[r²SCAN] hexagonal Zn₂GdBaGe₂ (#194), (101̄4) face: work function = 3.40 eV
[PET-OMAD-S (machine-learned potential)] W2IrRu (Cmmm): K0 = 321 GPa
[r²SCAN] orthorhombic lanthanum titanium oxynitride (#46), (100) face: surface energy per unit area = 1.27 J m⁻²
[r²SCAN] orthorhombic GaPdZr (#62): formation enthalpy = -0.72 eV atom⁻¹
[r²SCAN] tetragonal diiron boride: crystal cohesive energy = 5.41 eV atom⁻¹
[PBEsol+DMFT] tetragonal Co₅Sb₄ (#87): computed energy gap = 0.00 eV
[DSH] rhombohedral yttrium oxyiodide (#166): computed minimum direct energy gap = 4.107 eV
[r²SCAN] tetragonal ZnBaGeSi₂ (#119): ρ × λ parallel to the c axis = 99.72 10⁻¹⁶ Ω m²
[AM05] RbMnSe2 (I-4m2): DOS within ~0.2 eV of EF = 0.488 states/eV per atom, ⟨vF⟩ = 3.097 10⁵ m/s, spin polarization near the Fermi level = 99.99 %, largest atomic spin magnetic moment = 3.663 μB
[r²SCAN] tetragonal CoBa₃ON₂ (#123): maximum local spin magnetic moment μ_spin within a sphere = 2.03 μB
[PBEsol+D3(BJ)] monoclinic MgBa₂B₂O₆ (#12): computed energy gap = 4.84 eV
[r²SCAN] Cu7Ag (P-6m2): volume = 12.3 Å³/atom
[GFN1-xTB (tight binding)] monoclinic ordered Sn₀.₂₅Si₀.₁₂₅Ge₀.₆₂₅ (#8), (001) plane strained biaxially by +2%: lowest Γ-point phonon frequency excluding acoustic modes (imaginary reported as negative) = 38.16 cm-1
[PBEsol] L12 triiron aluminide: formation enthalpy = -0.18 eV atom⁻¹; vs expt.: Fe3Al (Fm-3m): formation enthalpy -78 kJ/mol, or -0.202 eV/atom (assessed experimental data)
[r²SCAN] orthorhombic In₃Mg₅ (#69): second-order elastic constant C11 = 79.7 GPa, second-order elastic constant C12 = 31.0 GPa, second-order elastic constant C13 = 29.1 GPa, second-order elastic constant C22 = 78.5 GPa, second-order elastic constant C23 = 28.4 GPa, second-order elastic constant C33 = 81.7 GPa
[r²SCAN] tetragonal HgCu₂O₄ (#141): Pugh's ratio B/G = 4.08, vl = 3.43 km/s, transverse speed of sound = 1.47 km/s, vm = 1.67 km/s, Debye temperature = 214 K, amorphous limit of the lattice thermal conductivity = 0.66 W/m-K
[r²SCAN] monoclinic Sn₂CoSc₂ (#12): scandium 3d density of states at the Fermi energy per eV per scandium atom = 0.52, cobalt 3d density of states at the Fermi energy per eV per cobalt atom = 0.59, tin 5s density of states at the Fermi energy per eV per tin atom = 0.012, tin 5p density of states at the Fermi energy per eV per tin atom = 0.18
[r²SCAN] Ba2AgOsO6 (I4/m): Bader volume averaged over Ag sites = 16.2 Å3, Bader volume averaged over Ba sites = 22.8 Å3, Bader volume averaged over Os sites = 9.3 Å3, Bader volume averaged over O sites = 12.9 Å3
[r²SCAN] tetragonal Al₂CuAgSe₄ (#121): ordinary index of refraction no (E ⊥ c) = 2.544, index of refraction for c-polarized light = 2.619
[r²SCAN+rVV10] C10H13N5O4 (P21): volume = 8.5 Å³/atom
[r²SCAN] trigonal Ta₂Li₂O₃F₆ (#152): mean Bader charge on lithium atoms = 0.92 e, mean Bader charge on tantalum atoms = 3.18 e, mean Bader charge on oxygen atoms = -1.18 e, mean Bader charge on fluorine atoms = -0.78 e
[r²SCAN] monoclinic YSm₂Na₃S₆ (#12) (remark: 4f levels left out): energy above the hull (EAH) = 1 meV/atom, volumetric mass density = 3.86 g/cc
[r²SCAN+rVV10] hexagonal zirconium (101̄1) on a cubic titanium nitride (100) substrate: work of separation = 3.43 J m⁻², shortest nearest-neighbour distance across the interface = 2.20 angstrom, contact potential difference Φ(film) − Φ(substrate) = 1.27 eV
[r²SCAN] Ag4Au5In (P4/mmm): absorption cross section per particle volume (C_abs/V) for a small sphere immersed in water, 400 to 700 nm = 28 μm²/μm³, absorption cross section per particle volume (C_abs/V) for a small sphere immersed in water, 700 to 1350 nm = 1.5 μm²/μm³
[r²SCAN] monoclinic Ni₁₉Ge₁₂ (#5): formation enthalpy = -0.27 eV atom⁻¹
[HSE06+D3(BJ)] trigonal TeAsI (#156): computed energy gap = 1.42 eV
[HSE06] Li2CdThTe4 (P2/m): computed energy gap = 1.34 eV
[r²SCAN] orthorhombic potassium metatitanate (#63): K0 = 62 GPa
[r²SCAN] La2Ag3Sn2 (C2/m): electric field gradient (EFG) Vzz at lanthanum nuclei = 2.45 ×10²¹ V/m², ηQ(La) = 0.29, magnitude of CQ(La) = 12.2 MHz, maximum lanthanum nuclear quadrupole resonance (NQR) frequency = 2.60 MHz, electric field gradient (EFG) Vzz at tin nuclei = -16.0 ×10²¹ V/m², ηQ(Sn) = 0.72
[r²SCAN] trigonal SnAgTlF₆ (#149): Eg (r2SCAN, no SOC) = 3.24 eV
[r²SCAN] tetragonal Ga₂AuTi₂ (#127): mean Bader charge on titanium atoms = 1.31 e, mean Bader charge on gold atoms = -1.39 e, mean Bader charge on gallium atoms = -0.62 e
[r²SCAN+rVV10 with HSE06 band edges] MgCd4S5 (R3m), interstitial H, in the growth that favours it most: defect formation energy with EF halfway between the VBM and CBM = 1.40 eV